First-principles data

Task: estimate the PBEsol result for SrAg2Se2 (P-3m1).
Answer: lowest zone-center optical phonon frequency (negative if imaginary) 50.09 cm⁻¹, average linear CTE at 300 K 19.47 ×10⁻⁶ K⁻¹, linear thermal expansion coefficient perpendicular to the c axis at 300 K 21.39 ×10⁻⁶ K⁻¹, linear thermal expansion coefficient parallel to the c axis at 300 K 15.62 ×10⁻⁶ K⁻¹, thermodynamic Grüneisen parameter γ_th at 300 K 1.955 and C_p at 300 K 125.90 J/(mol K)

Task: estimate the r2SCAN result for Li3NbO4 (Pmn21).
Answer: lattice vibrational entropy at 50 K 6.4 J/(mol K), lattice vibrational entropy at 100 K 26.4 J/(mol K), lattice vibrational entropy at 200 K 78.4 J/(mol K), lattice vibrational entropy at 298 K 129.6 J/(mol K), lattice vibrational entropy at 600 K 244.8 J/(mol K) and lattice vibrational entropy at 1000 K 340.8 J/(mol K)

Q: What does r2SCAN give for filled skutterudite LaOs4P12 (Im-3)?
A: The energy above the hull (EAH) is 0.0 meV per atom, the cohesive energy per atom is 5.24 eV/atom, the density of states at the Fermi energy is 0.30 per eV per atom, the unenhanced Sommerfeld coefficient γ is 11.9 mJ/(mol K²), the density is 7.91 g cm⁻³ and the formation energy E_f calculated with spin–orbit coupling (SOC) is -0.701 eV/atom.
In experiments on LaOs4P12 (Im-3), the Sommerfeld coefficient is 20.1 mJ/(mol K²) (at low temperatures, from the heat capacity, on a polycrystal).

Task: estimate the PBEsol+DMFT result for Ta2TiWC2 (P3m1).
Answer: electronic heat capacity coefficient 2.556 mJ/(mol K²)

Task: estimate the r2SCAN, quasi-harmonic to first order, at constant pressure, with the electrons' part, if any result for CaB2C6 (Fmm2).
Answer: r2SCAN-calculated heat capacity Cp at 300 K 99.9 J/(mol K)

Task: estimate the r2SCAN result for LiGaRh4O8 (F-43m).
Answer: constant-volume heat capacity at 50 K 21 J/(mol K), constant-volume heat capacity at 100 K 76 J/(mol K), constant-volume heat capacity at 200 K 186 J/(mol K), constant-volume heat capacity at 298 K 253 J/(mol K), constant-volume heat capacity at 600 K 321 J/(mol K) and constant-volume heat capacity at 1000 K 339 J/(mol K)

Task: estimate the PBEsol+DMFT result for Co2Pt4AuPd (P4mm).
Answer: electronic heat capacity coefficient 109.76 mJ/(mol K²)

Task: estimate the r2SCAN result for Ti3Ru2Sn3 (P-62m).
Answer: energy above the hull (EAH) 99 meV per atom, cohesive energy per atom 4.97 eV/atom, density of states at the Fermi energy 0.36 per eV per atom, unenhanced Sommerfeld coefficient γ 6.72 mJ/(mol K²), density 8.22 g cm⁻³ and formation energy E_f calculated with spin–orbit coupling (SOC) -0.414 eV/atom

Task: estimate the r2SCAN result for NbNi5Zn4 (P4/mmm).
Answer: energy above the hull (EAH) 22 meV per atom, cohesive energy per atom 3.79 eV/atom, density of states at the Fermi energy 0.43 per eV per atom, unenhanced Sommerfeld coefficient γ 10.0 mJ/(mol K²) and density 8.92 g cm⁻³

Q: What does r2SCAN give for FeB-type YPt?
A: The energy above the hull (EAH) is 0.0 meV per atom, the cohesive energy per atom is 6.25 eV/atom, the density of states at the Fermi energy is 0.57 per eV per atom, the unenhanced Sommerfeld coefficient γ is 2.68 mJ/(mol K²), the density is 10.69 g cm⁻³ and the formation energy E_f calculated with spin–orbit coupling (SOC) is -1.317 eV/atom.
Experiment gives it a formation enthalpy of -208 kJ/mol (powder, direct synthesis calorimetry at 1473 K).

Task: estimate the r2SCAN, quasi-harmonic to first order, at constant pressure, with the electrons' part, if any result for CaHfN2 (R-3m).
Answer: r2SCAN-calculated heat capacity Cp at 300 K 80.4 J/(mol K)

Q: What does r2SCAN give for KNaSmTaO5 (P4/nmm)?
A: The constant-volume heat capacity at 50 K is 40.5 J/(mol K), the constant-volume heat capacity at 100 K is 92.7 J/(mol K), the constant-volume heat capacity at 200 K is 152.1 J/(mol K), the constant-volume heat capacity at 298 K is 180.9 J/(mol K), the constant-volume heat capacity at 600 K is 210.6 J/(mol K) and the constant-volume heat capacity at 1000 K is 219.6 J/(mol K).

Task: estimate the r2SCAN result for ScMgZr6 (Amm2).
Answer: energy above the hull (EAH) 72 meV per atom, cohesive energy per atom 4.94 eV/atom, density of states at the Fermi energy 0.91 per eV per atom, unenhanced Sommerfeld coefficient γ 17.20 mJ/(mol K²) and density 5.49 g cm⁻³

Task: estimate the r2SCAN+U result for CoRhNbO6 (P4_2nm).
Answer: energy above the hull (EAH) 80 meV per atom, density of states at the Fermi energy 0.07 per eV per atom, unenhanced Sommerfeld coefficient γ 1.44 mJ/(mol K²) and density 6.29 g cm⁻³

Task: estimate the r2SCAN result for Sr3Pt2Si4 (C2/m).
Answer: energy above the hull (EAH) 23 meV per atom, cohesive energy per atom 4.82 eV/atom, density of states at the Fermi energy 0.26 per eV per atom, unenhanced Sommerfeld coefficient γ 5.40 mJ/(mol K²), density 6.07 g cm⁻³ and formation energy E_f calculated with spin–orbit coupling (SOC) -0.876 eV/atom

Q: What does r2SCAN+rVV10 give for Cu2GeTe2Se (Cmc2_1)?
A: The energy above the hull (EAH) is 48 meV per atom, the cohesive energy per atom is 3.46 eV/atom, the density of states at the Fermi energy is 0.06 per eV per atom, the unenhanced Sommerfeld coefficient γ is 0.84 mJ/(mol K²), the density is 6.00 g cm⁻³ and the formation energy E_f calculated with spin–orbit coupling (SOC) is -0.121 eV/atom.